Computed values

## LiNi2Ga3 (Immm)
a learned potential, quasi-harmonic to first order, at constant pressure, on a structure that the potential relaxed and DFT didn't results
Cp at 300 K (MLIP): 142.8 J/(mol K)

## wurtzite MgTe (P63mc)
PET-OMAD-S (machine-learned potential) results
lowest zone-centre optic mode frequency (negative when imaginary): 35.44 cm⁻¹
orientation-averaged linear thermal expansion coefficient αL(300 K): 1.057 ×10⁻⁶ K⁻¹
α⊥c(300 K): 0.931 ×10⁻⁶ K⁻¹
αc at 300 K: 1.309 ×10⁻⁶ K⁻¹
Gruneisen gamma at 300 K: 0.098
Cp(300 K): 47.00 J/(mol K)

## Al (Fm-3m), at 10 GPa
PBEsol results
orientation-averaged linear thermal expansion coefficient αL(300 K): 11.81 ×10⁻⁶ K⁻¹
Gruneisen gamma at 300 K: 1.766
Cp(300 K): 22.51 J/(mol K)
entropy at 298.15 K: 22.71 J/(mol K)
measured: Al (Fm-3m) at ambient pressure: heat capacity 24.3 J/(mol K) (at STP), standard entropy 28.3 J/(mol K) (298.15 K, evaluated compilation); Al (fcc, Fm-3m) at ambient pressure: linear thermal expansion coefficient 23.8 10⁻⁶/K (273 to 373 K), Grüneisen parameter 2.17

## rock-salt RbH (Fm-3m)
PET-OMAD-S (machine-learned potential) results
remark: doubtful
orientation-averaged linear thermal expansion coefficient αL(300 K): 32.02 ×10⁻⁶ K⁻¹
Gruneisen gamma at 300 K: 1.076
Cp(300 K): 39.96 J/(mol K)
entropy at 298.15 K: 65.00 J/(mol K)

## NaAlSi (P4/nmm), at 2 GPa
PBEsol results
entropy at 298.15 K: 80.67 J/(mol K)

## Al1 O8 Rh1 Ta2 (Imm2)
a learned potential, quasi-harmonic to first order, at constant pressure, on a structure that the potential relaxed and DFT didn't results
Cp at 300 K (MLIP): 215 J/(mol K)

## TaMo3 (Cmmm)
PBEsol results
lowest zone-centre optic mode frequency (negative when imaginary): 97.16 cm⁻¹
orientation-averaged linear thermal expansion coefficient αL(300 K): 5.064 ×10⁻⁶ K⁻¹
Gruneisen gamma at 300 K: 1.610
Cp(300 K): 95.28 J/(mol K)
entropy at 298.15 K: 119.80 J/(mol K)

## Br1 Li1 (F-43m)
PBEsol results
orientation-averaged linear thermal expansion coefficient αL(300 K): 18.63 ×10⁻⁶ K⁻¹
Gruneisen gamma at 300 K: 0.762
Cp(300 K): 45.96 J/(mol K)
entropy at 298.15 K: 71.68 J/(mol K)
measured: Br1 Li1 (Fm-3m): linear thermal expansion coefficient 49.8 10⁻⁶/K (300 K), heat capacity 48.9 J/(mol K) (300 K), standard entropy 74.3 J/(mol K) (298 K); Br1 Li1 (NaCl structure, Fm-3m): Grüneisen parameter 1.88 (298 K, thermal expansion data)